First-principles data

## YSnF7 [P21/c]
r2SCAN with HSE06 band edges results
remark: only lower bounds
p-type Fermi-level pinning energy relative to the valence band maximum: 0.47 eV
n-type Fermi-level limit below the conduction band edge: 1.30 eV

## Sr2Cu3GaGe4 [P-4m2]
DFT-r2SCAN results
worst-axis ρ_0λ: 41.3 ×10⁻¹⁶ Ω m²

## Mg13Fe [C2/m]
DFT-r2SCAN results
electron population outside the atomic regions per formula unit: 1.26

## Ruddlesden-Popper Sr2TiO4 [I4/mmm]
DFT-r2SCAN results
remark: without LO-TO splitting
ω_max(Γ): 564 1/cm
measured: highest zone-centre phonon = 578 cm⁻¹ (powder, Raman)

## film of cubic CdSe(100) on cubic GaSb(100), lattice match 2
r2SCAN+rVV10 results
shortest interatomic distance across the interface: 2.56 angstrom

## CoRuGaAl [F-43m]
DFT-r2SCAN results
bulk modulus B_0: 186 GPa

## film of tetragonal ZnGeAs2(100) on tetragonal ZnSiAs2(100), lattice match 3
r2SCAN+rVV10 results
work of separation W_sep: 2.27 J m-2
shortest interatomic distance across the interface: 2.35 angstrom

## strontium stannate (SrSnO3) [P4/mbm]
r2SCAN shifted to the HSE06 gap results
photon energy at which the direct absorption coefficient reaches 1 μm⁻¹: 3.88 eV
calculated onset–gap separation (E_onset − E_gap): 0.53 eV
photon energy at which the direct absorption coefficient reaches 10 μm⁻¹: 4.72 eV
coefficient of direct absorption for 589 nm light: 0.00 per μm
ideal solar cell efficiency for a 0.5 μm thick absorber with direct absorption only: 0.1 %

## YSbSe3 [P21/m], F_Se, 2e (0.1, 0.25, 0.66)
r2SCAN+rVV10 with HSE06 band edges results
0–0 transition energy for hole capture starting from charge state 0: 0.79 eV
Franck–Condon relaxation energy on hole trapping by the 0 charge state: 0.63 eV
average vibrational quantum for hole capture by a center of charge 0: 12 meV
lower-bound Huang-Rhys factor for capture of a hole by the defect with charge 0: 51.0
classical barrier height E_b for nonradiative h⁺ capture at q = 0: 0.01 eV

## RbPBr6 [C2/m], +3% equibiaxial strain in (001), other strain components zero
DFT-HSE06 results
lowest Γ-point phonon frequency excluding acoustic modes (imaginary reported as negative): 17.10 1/cm

## Ca7Ga3N2 [Cmmm]
DFT-r2SCAN results
calculated energy gap: 0.00 eV

## SrPb2 [P-3m1]
DFT-r2SCAN results
theoretical density: 7.918 g cm⁻³
mean nearest-neighbour distance: 3.188 angstrom
a-axis lattice constant: 4.810 angstrom
cell length c: 5.255 angstrom
mean interatomic distance between strontium and its 6 nearest neighbouring atoms: 3.397 angstrom

## Gd2AgSi3 [Imm2]
DFT-r2SCAN results
average QTAIM charge of Gd: 1.53 e
average QTAIM charge of Ag: -0.92 e
average QTAIM charge of Si: -0.71 e

## FeGaGe [Fddd]
DFT-r2SCAN results
theoretical density: 7.53 g cm⁻³
E_compound − E_competing phases: 107 meV per atom
cohesive energy: 3.76 eV/atom
DOS(E_F): 0.47 per eV per atom

## yttrium platinum antimonide (YPtSb) [F-43m]
DFT-r2SCAN results
pressure coefficient of the band gap dE_g/dP: 73.2 meV/GPa
calculated dE_g/d ln V: -7.87 eV
calculated direct-gap volume deformation potential a_V: -7.87 eV
bulk modulus of elasticity: 108 GPa

## MnFeIn2 [Fm-3m]
WC results
calculated energy gap: 0.00 eV